tetragonal Zn$_4$Y$_5$Ca (#123); r2SCAN; electric field gradient V$_{zz}$ at Ca -0.97 ×10²¹ V/m²; quadrupole asymmetry parameter for calcium 0.00; Ca quadrupolar coupling magnitude 0.954 MHz; position of the highest-frequency peak in the calcium NQR spectrum 0.204 MHz
Y3TaN4 (Cmmm); r2SCAN; abs. cross section per particle volume (small sphere in water, 400–700 nm) 34 μm²/μm³; abs. cross section per particle volume (small sphere in water, 700–1350 nm) 8.6 μm²/μm³
trigonal AcF$_2$I (#164); HSE06+D3(BJ); computed electronic band gap 5.3 eV
olivine lithium nickel phosphate; r²SCANh; computed smallest direct gap 4.91 eV [experiment: optical gap = 5.1 eV (powder, main absorption edge in diffuse reflectance)]
tetragonal AlLa$_2$O$_4$ (#139); r2SCAN; shear modulus G 93.1 GPa; Young's modulus of elasticity 238 GPa
rhombohedral Th$_2$C (#166); the Boltzmann equation for a metal (on r²SCAN's electron-phonon coupling, with PBEsol's spin-orbit correction); electron MFP at 300 K (r²SCAN, incl. SOC correction if any) 2.4 nm; resistivity due to phonon scattering at 300 K, calculated with the r2SCAN functional and any correction for spin-orbit interaction 48.78 μΩ-cm; r2SCAN square-wire resistivity ρ (w = 8 nm, T = 300 K, any SOC correction included) 53.0 μΩ-cm; τ$_{Drude}$ (300 K, r2SCAN, SOC-corrected where applicable) 5.4 fs; ratio of the largest to the smallest principal resistivity 1.54; intrinsic (phonon-limited) resistivity along the easy transport direction at 300 K 43.10 μΩ-cm
cubic Sr$_6$GeO$_8$ (#225); r2SCAN; Ge 4s PDOS per atom integrated over occupied states 0.7; band center ε_4s − E$_{VBM}$ of occupied Ge states -6.17 eV; Ge 4p PDOS per atom integrated over occupied states 1.0; band center ε_4p − E$_{VBM}$ of occupied Ge states -3.18 eV; O 2p PDOS per atom integrated over occupied states 5.3; band center ε_2p − E$_{VBM}$ of occupied O states -1.21 eV
Na3InI6 (R-3); r²SCAN+D3(BJ)-ATM; ΔH$_f$ -1.3 eV/atom
fluorite calcium difluoride, Na-on-Ca substitution; PBE0; (1+/0) donor level above the valence band 1.07 eV; (0/1-) acceptor level above the valence band 1.60 eV
P4/mmm FePt(001) on Amm2 BaTiO3(100); r²SCAN+rVV10; closest atomic contact across the interface 1.90 Å; interface dipole potential step ΔV -0.49 eV
orthorhombic CuLa$_2$CsSe$_4$(130) slab (#63), top layer a half layer of Cu, then Cs, from the bulk band edges; HSE06; surface electron affinity (EA) 2.9 eV
NbON (Pbca); DD-RSH-CAM with spin-orbit coupling; computed electronic band gap 2.8 eV [experiment: NbON (P21/c): band gap = 2.1 eV (film)]
tetragonal SnGdN (#129); HSE06; DOS near E$_F$ (about ±0.2 eV) 0.369 states/eV per atom; spin polarization around the Fermi energy 40.11 %; largest local spin magnetic moment μ$_{spin}$ 6.931 μ_B
Ti5S4 (I4/m); r2SCAN; ⟨V$_{Bader}$⟩(Ti) 10.9 Å^3; ⟨V$_{Bader}$⟩(S) 23.3 Å^3
rhombohedral Rh$_3$FeLi$_2$O$_8$ (#166); r²SCAN+U; color coordinate L* 52; colour parameter a* -1; b* value -5; chroma in the CIE L*a*b* colour space 5
monoclinic ZnSe$_3$O$_9$ (#9); r²SCAN shifted to the HSE06 gap; direct absorption onset at α = 1 μm⁻¹ 4.98 eV; computed absorption edge offset above E$_g$ 0.13 eV; direct absorption onset at α = 10 μm⁻¹ 5.06 eV; optical absorption coefficient for vertical transitions at a wavelength of 589 nm 0.00 per μm; theoretical maximum power conversion efficiency of a 0.5 μm thick solar cell from direct absorption 0.0 %